{"formula": "TlGaCl4 (thallium gallium chloride)", "sg": "Pnma, orthorhombic", "xc": "r²SCAN", "volume [Å³ per atom]": 30.0}
{"formula": "rock-salt YSe", "sg": "Fm-3m", "observed": "volume = 23.76 Å³/atom (diffraction)", "xc": "r²SCAN", "volume [Å³ per atom]": 23.8}
{"formula": "Sc-Hf-Ru compound ScHfRu2", "sg": "Fm-3m, cubic", "xc": "r²SCAN", "volume [Å³ per atom]": 16.5}
{"formula": "Y2Pd4Al3", "sg": "Cmce", "xc": "r²SCAN", "volume [Å³ per atom]": 17.9}
{"formula": "ordered GeSe0.75S0.25", "sg": "Pmn2_1, orthorhombic", "xc": "HSE06", "volume [Å³ per atom]": 22.8}
{"formula": "Sc-Pd-In compound ScPdIn5", "sg": "P4/mmm, tetragonal", "xc": "PBEsol", "volume [Å³ per atom]": 21.8}
{"formula": "Ta2SbO7F", "sg": "Cmmm, orthorhombic", "xc": "HSE06", "volume [Å³ per atom]": 11.9}
{"formula": "Au-Be compound Au2Be3", "sg": "Cmcm, orthorhombic", "xc": "r²SCAN", "volume [Å³ per atom]": 12.0}
{"formula": "LaAsS4", "sg": "I4_1/a, tetragonal", "xc": "PBEsol", "volume [Å³ per atom]": 22.8}
{"formula": "ordered Hf1.75Ti0.25TaFe", "sg": "C2/m, monoclinic", "xc": "r²SCAN", "volume [Å³ per atom]": 17.6}
{"formula": "InAl2P3 (indium aluminum phosphide)", "sg": "Cc, monoclinic", "xc": "optB88-vdW", "volume [Å³ per atom]": 22.6}
{"formula": "Ca3Ni4In7", "sg": "C2/m", "xc": "r²SCAN", "volume [Å³ per atom]": 20.8}
{"formula": "Zn3N2", "sg": "P63/mmc", "xc": "HSE06", "volume [Å³ per atom]": 11.7}
{"formula": "Rb2YbMgAs2", "sg": "P-4m2", "xc": "r²SCAN+rVV10", "volume [Å³ per atom]": 30.8}
{"formula": "Mo-Cu-Al compound MoCu2Al", "sg": "Cmmm, orthorhombic", "xc": "r²SCAN", "volume [Å³ per atom]": 13.1}
{"formula": "Y-Ru-Ga compound YRuGa", "sg": "P-6m2, hexagonal", "xc": "vdW-DF2", "volume [Å³ per atom]": 21.3}